Simulation summary

ullmannite-type IrSbSe [P213] by G0W0 with spin-orbit coupling => calculated band gap Eg 1.64 eV
In4AsS3 [I4/mmm] by r2SCAN => calculated band gap Eg 0.00 eV
Ba2Au2Sn [Immm], -1.5% (100) biaxial strain by LDA (VWN) => calculated band gap Eg 0.00 eV
Cs2PbF2Cl2(100) surface [I4/mmm], 7.3-Å-thick slab by N12-SX => calculated band gap Eg 4.52 eV
KCoZrS3 [Cmcm] by HSE06 => calculated band gap Eg 1.04 eV
Ti4NbTe8 [C2/m] by HSE06 => calculated band gap Eg 0.00 eV
SrNb3Se6 [P63/mcm] by HSE06 => calculated band gap Eg 0.00 eV
cubic SnO2 [Pa-3], applied [110]–[001] shear of +3.38% by GW (G0W0@r2SCAN) => calculated band gap Eg 2.61 eV [experimental value: unstrained SnO2 (phase not stated): band gap 3.5 eV (before swift heavy ion irradiation)]
Ba12Sr4MnTi15O48 [Cm] by r2SCANh => calculated band gap Eg 3.40 eV
Cu3GaAl2Se6 [C2] by HSE06 => calculated band gap Eg 1.92 eV
MgCu2Se2 [R-3m] by TASK => calculated band gap Eg 1.46 eV
Sn3Ge2Se10 [P-3m1] by HSE06 => calculated band gap Eg 0.00 eV
FePt2Mn [Pmmm] by HSE06 (remark: not the ground state; doubtful: it relaxed to a cell whose proportions differ from the given one's by over 8%) => calculated band gap Eg 0.00 eV
TlAsSe2 [R3m] by HSE06 => calculated band gap Eg 0.96 eV
Ba2SmInSe5 [Cmc21], on the r2SCAN+rVV10 structure by PBE0 (remark: 4f levels left out) => calculated band gap Eg 2.62 eV
C14 TmOs2 by r2SCAN (remark: 4f levels left out) => calculated band gap Eg 0.00 eV
XeNO3F [P21/c] by HSE06 => calculated band gap Eg 4.43 eV
La2Ru2Cu [Immm] by r2SCAN => calculated band gap Eg 0.00 eV
SnC [P42/mnm], -0.5% [001] uniaxial strain by r2SCAN+D3(BJ)-ATM => calculated band gap Eg 1.32 eV
Yb2CdS4 thiospinel by B3LYP => calculated band gap Eg 1.73 eV [experimental value: optical gap 2.5 eV (spinel, approximate, optical absorption)]
Na2Au2UTe4 [C2/m] by HSE06 => calculated band gap Eg 0.84 eV
PrRh2Si2(100) surface [I4/mmm], 4.0-Å-thick slab by vdW-DF2 => calculated band gap Eg 0.00 eV [experimental value: bulk PrRh2Si2 (I4/mmm): band gap 0 eV (a metal, no gap)]
La5CoIn2 [Pbam] by r2SCAN => calculated band gap Eg 0.00 eV
Cd4SSeTe2 [P3m1] by HSE06 => calculated band gap Eg 0.98 eV
Ni7AlAs2 [I4/mmm] by r2SCAN => calculated band gap Eg 0.00 eV
Ti3Cu2In3 [P-62m], (0001)-plane biaxial strain: +1.6%, cell clamped out of plane by PBEsol => calculated band gap Eg 0.00 eV
BiGaS3 [Ama2] by HSE06 => calculated band gap Eg 2.41 eV
MgTeO4 [P2/c] by r2SCANh => calculated band gap Eg 3.56 eV
LiSrBrCl2 [P21/m] by r2SCAN+rVV10 => calculated band gap Eg 5.67 eV
Zr3O [R-3c], +1.5% [11-20] uniaxial strain by r2SCAN+SOC => calculated band gap Eg 0.00 eV
Mg3ZnS4 [R-3m] by HSE06 => calculated band gap Eg 2.82 eV
C3H8N2S2 [P21/c] by r2SCAN+rVV10 => calculated band gap Eg 3.00 eV